DFT results

Within DFT (r2SCAN), rock-salt manganese mononitride (Fm-3m, no. 225) is found to have a volume of 9 Å³/atom.
tetragonal Pd2PaGe2 (I4/mmm, no. 139) was studied in DFT (r2SCAN), where its density equals 10.85 g/cm³, its energy above competing phases equals -2 meV/atom, its cohesive energy equals 5.07 eV/atom and its states at Fermi level equals 0.54 per eV per atom.
PdSe2Cl6 (P-1) was studied in r²SCAN+rVV10, where its density equals 3.38 g/cm³, its energy above competing phases equals 12 meV/atom and its cohesive energy equals 2.50 eV/atom.
Within DFT-PBEsol, hexagonal Ru3YB2 (P6/mmm, no. 191) is found to have a bulk modulus of 242 GPa.
Within PBEsol, HfO2: monoclinic HfO2 with 1 O and 4 H added, in charge state +2, structure 15ddb4 is found to have an energy from the start of -0.08 eV.
Hg2Sb3I (C2/c) was studied in r²SCAN+rVV10 (remark: without LO-TO splitting), where its highest zone-center phonon equals 182 cm-1.
hexagonal TiZr2N (P63/mmc, no. 194) (lattice fixed to that of Zr2InN) was studied in DFT (LDA), where its density of states within about 0.2 eV of the Fermi level equals 1.007 states/eV per atom.
hexagonal cesium aluminate (CsAlO2) (P63mc, no. 186) was studied in DFT-PBE, where its volume equals 18 Å³/atom. In experiments on CsAlO2 (Fd-3m), the volume is 16.60 Å³/atom (diffraction).
Within DFT (r2SCAN), cubic ZnCuP (F-43m, no. 216) is found to have a lowest optical phonon at the zone centre (negative if imaginary) of 112.6 cm⁻¹.
trigonal IrRbSeS (P3m1, no. 156) was studied in DFT (r2SCAN), where its density equals 7.03 g/cm³ and its cohesive energy equals 4.11 eV/atom.
Within a calculation of effective masses (r²SCAN on HSE06's structure, without spin-orbit coupling), trigonal Al2Pb2Ba2O7 (P-3m1, no. 164) is found to have a mean hole mass of 3.07 mₑ, a density-of-states mass of the electrons of 0.89 mₑ, an electron mass in the lightest direction of 0.46 mₑ, an electron mass in the heaviest direction of 0.89 mₑ, an electrons' distance to the next band at their edge of 1.94 eV and a density-of-states mass of the holes of 6.81 mₑ.
Sr3Sc2O5I2 (I4/mmm) was studied in r²SCAN+rVV10, where its density-of-states mass of the electrons equals 1.45 mₑ, its electron mass in the lightest direction equals 0.57 mₑ, its electrons' distance to the next band at their edge equals 0.25 eV, its density-of-states mass of the holes equals 4.39 mₑ, its hole mass in the lightest direction equals 0.81 mₑ and its holes' distance to the next band at their edge equals 0.00 eV.
tetragonal HfTaC2 (P4/mmm, no. 123) (lattice fixed to that of TaNbC2) was studied in DFT-PBEsol, where its density of states within about 0.2 eV of the Fermi level equals 0.258 states/eV per atom, its mean Fermi velocity equals 8.045 10⁵ m/s, its shear modulus (Hill average) equals 249.3 GPa, its Young's modulus (Hill average) equals 608.9 GPa, its elastic constant C11 equals 675.1 GPa and its elastic constant C12 equals 276.6 GPa. Experimentally, unstrained HfTaC2 (alloy, Fm-3m) has a Young's modulus of 523.8 GPa.
monoclinic NbLiNa2O4 (P21, no. 4) was studied in DFT (r2SCAN), where its volume equals 14 Å³/atom.
tetragonal PtCs2I4 (P42/mnm, no. 136) was studied in r²SCAN+rVV10, where its formation energy equals -1.1 eV/atom.
Within DFT (r2SCAN), hexagonal ZrZnN2 (P63/mmc, no. 194) is found to have a volume of 14 Å³/atom.
Within DD-RSH-CAM with spin-orbit coupling, orthorhombic GeNF (Pca21, no. 29) is found to have a computed band gap of 6.4 eV.
EuCuCl4 (Fddd) was studied in r²SCAN+rVV10, where its computed band gap equals 0.0 eV.
Within PBE+D3(BJ), an atomically thin sheet of tetragonal cadmium(II) chloride (CdCl2) (P-4m2, no. 115) (5 layers thick) (remark: doubtful: the cell may not be fully relaxed) is found to have a cleavage energy of 0.2 J/m2.
Within DFT-PBEsol, purple plague (AuAl2) is found to have a volume of 18 Å³/atom. In the lab, it shows a volume of 18.00 Å³/atom (diffraction).
Within r²SCAN+rVV10, for the best-conducting or the mean polarisation, hexagonal cesium auride (CsAu) (P63/mmc, no. 194) is found to have an energy of the lowest plasmon for the best-conducting or the mean polarisation of 5.70 eV.
trigonal Cd2CaAs2 (P-3m1, no. 164) was studied in DFT (r2SCAN), where its electron effective mass equals 0.08 m_e.
Within r²SCAN+U, monoclinic NiLi4SbO6 (C2, no. 5) is found to have a density of 4.67 g/cm³ and an energy above competing phases of 0 meV/atom.
Within DFT (r2SCAN), cubic VTi3C4 (Pm-3m, no. 221) is found to have a resistivity at 300 K of 30 μΩ cm.
rhombohedral PdZnF6 (R-3, no. 148) was studied in DFT (r2SCAN), where its formation energy equals -1.9 eV/atom.
K4Fe3F12 (R-3m) was studied in DFT-PBE, where its volume equals 15 Å³/atom. Experiment gives it a volume of 14.18 Å³/atom (296 K, diffraction).
Within DFT-PBEsol, hcp Mg (P63/mmc) (+3% biaxial strain in the (0001) plane) is found to have a strain normal to the (0001) plane of -1.828 %.
Within hybrid DFT (HSE06), orthorhombic Ti2HoNaO6 (Pbcm, no. 57) (remark: 4f levels left out) is found to have a computed least direct gap of 4.56 eV.
monoclinic Ni3Li5O8 (Cm, no. 8) was studied in hybrid DFT (HSE06), where its computed least direct gap equals 2.24 eV and its density equals 4.47 g/cm³.
cubic Zn3Ti (Fm-3m, no. 225) was studied in DFT-PBEsol, where its resistivity at 300 K equals 21 μΩ cm.
Sc3Al2N5 (R-3m) (+1.5% uniaxial strain along [11-20], other dimensions held) was studied in DFT-PBEsol, where its computed band gap equals 0.4 eV.
Within DFT (r2SCAN), Zr4BeP (I422) is found to have a density of 6.10 g/cm³, a cohesive energy of 5.69 eV/atom and a states at Fermi level of 0.89 per eV per atom.